Task: estimate the r²SCAN result for Y₆C₂Se₂S (C2/m, No. 12).
Answer: volume 22.1 Å3/atom

Task: estimate the HSEsol result for Hg27OS26 (F-43m).
Answer: volume 24.7 Å3/atom

Q: What does r²SCAN give for NbCr2Si6 (C222)?
A: The volume is 12.7 Å3/atom.

Q: What does GGA-PBEsol give for Rh₂AlIn (R-3m, No. 166) (2 + 2 superlattice)?
A: The volume is 14.8 Å3/atom.

Task: estimate the r²SCAN result for GaAl₂N₂As (P3m1, No. 156) (-0.75% biaxial strain in the (10-10) plane).
Answer: volume 13.8 Å3/atom

Q: What does HSE06 give for Cs23Ti12O35 (P1)?
A: The volume is 23.8 Å3/atom.

Task: estimate the GGA-PBEsol result for cubic barium difluoride (-1.6% biaxial strain in the (110) plane).
Answer: volume 19.2 Å3/atom
In experiments on unstrained BaF2 (Fm-3m), the volume is 19.86 Å³/atom (diffraction).

Q: What does HISS give for La₈Y₂Sb₂SeS₃ (C2/m, No. 12)?
A: The volume is 30.7 Å3/atom.

Task: estimate the r²SCAN result for TaFeAs (Pnma, No. 62).
Answer: volume 13.9 Å3/atom

Q: What does r2SCAN+U give for Fe₄Ru₂O₁₁ (Cc, No. 9)?
A: The volume is 10.3 Å3/atom.

Q: What does r²SCAN give for Ru₃Pt₂ (C2/m, No. 12)?
A: The volume is 14.2 Å3/atom.

Task: estimate the r2SCAN+D3(BJ)-ATM result for MgBi₄O₈ (P-1, No. 2).
Answer: volume 15.1 Å3/atom